DFT results

Q: What does the Hubbard-I limit (on PBEsol, with multiplets scaled to measurement) give for HgMg$_{3}$Sm$_{2}$ (space group #166)?
A: The height of the empty 4f level above the Fermi level is 0.43 eV and the valence of the lanthanide in the Hubbard-I limit is 3.